| Formula | Symmetry | System | Method | Remark | Result |
|---|---|---|---|---|---|
| Al₇Cu₂Ni₃Co₂ | Amm2 | -1% biaxial strain in the (010) plane | DFT (r2SCAN) | - | length of lattice vector a 2.820 angstrom; b 4.099 angstrom; lattice parameter c 28.36 angstrom; calculated density 6.177 g/cm³; ⟨d_NN⟩ 2.443 angstrom; distance from aluminum to the closest atom in its first coordination shell 2.405 angstrom |
| NpNaI₄ | C2/m | 237Np Mössbauer spectrum | r²SCAN+rVV10 | - | Np Mössbauer shift δ (w.r.t. NpAl₂) 27 mm/s |
| BaZnF4 | Cmc21 | K on Ba's site | r²SCAN with HSE06 band edges | further charges may be stable | (0/1-) defect level above the top of the valence band 1.86 eV; (0/1-) defect level below the bottom of the conduction band 5.28 eV |
| Al₂Ca₃P₄ | C2/c | - | DFT (r2SCAN) | - | root-mean-square displacement of calcium atoms along a at 298 K 0.094 angstrom; RMS atomic displacement (Ca, b axis, 298 K) 0.091 angstrom; rms displacement of Ca along c at 298 K 0.126 angstrom; root-mean-square displacement of aluminum atoms along a at 298 K 0.085 angstrom; RMS atomic displacement (Al, b axis, 298 K) 0.081 angstrom; rms displacement of Al along c at 298 K 0.086 angstrom |
| SrNi2C2 | Pm | - | DFT (r2SCAN) | - | calculated density 5.71 g/cm³; energy relative to competing phases 41 meV atom⁻¹; cohesion energy 5.37 eV per atom; DOS at E_F 0.26 per eV per atom |
| MoRh3Al2 | P4/mmm | (110) surface, 8.1 Å film | DFT (LDA) | doubtful: it includes the strain energy of another functional's geometry | surface energy γ 2.59 J m-2 |
| CuAu-type copper indium sulfide(112) slab | - | S termination above CuIn | DFT (r2SCAN) | - | surface energy γ 0.52 J m-2 |
| Zn₂CoMn | P4/mmm | - | PET-OMat-S (machine-learned potential) | - | volume per atom 13.0 Å^3/atom |
| AgGaGeSe4 | I-4 | (001) surface, ending in half a plane of Ge over 2 Se, from the bulk band edges | r²SCAN+rVV10 | - | E_vac − E_VBM 5.86 eV |
| Bi₂BeK₄ | R3̄m | - | r²SCAN+rVV10 | - | enthalpy of formation -0.38 eV per atom |
| Al₂CuPt₃ | P3m1 | +3.6% biaxial strain in the (0001) plane, other dimensions held | DFT (r2SCAN) | - | frequency of the lowest Γ-point optical mode (negative values denote imaginary frequencies) 28.52 cm^-1 |
| TiInCoS₃ | P2₁/m | at 300 K | r²SCAN+rVV10 | - | κ_ph 1.4 W/mK; isotopically pure lattice thermal conductivity 1.4 W/mK; κ_L at 100 nm grain size 1.2 W/mK; lattice thermal diffusivity (D_lat) 0.75 mm²/s; isochoric volumetric heat capacity 1.91 MJ/(m³ K); mode-heat-capacity-weighted average anharmonic linewidth as a percentage of frequency 4.4 |
| ZnMgB₂O₅ | P1̄ | - | a hybrid's calculation of manganese's light (HSE06 ΔSCF on r²SCAN+U's structure, scaled to measurement) | - | luminescence energy of divalent manganese 1.775 eV |
| VLiF₄ | P2₁/c | - | r²SCAN+U | - | E above hull 0.0 meV atom⁻¹; calculated density 3.41 g/cm³ |
| Pd₂Ca₃P₄ | C2/m | - | DFT (r2SCAN) | - | ratio of absorption cross-section to particle volume for a small sphere suspended in water at wavelengths of 400 to 700 nm 13 μm²/μm³; ratio of absorption cross-section to particle volume for a small sphere suspended in water at wavelengths of 700 to 1350 nm 6.8 μm²/μm³ |
| V₂Zn₄O₉ | P2₁ | substitutional Al impurity at the Zn site (Al_Zn), site 2a at 0.28 0.7 0.39, in the growth that favours it most | r²SCAN with HSE06 band edges | further charges may be stable | formation energy in the +1 charge state with the Fermi level at the valence band maximum -2.28 eV |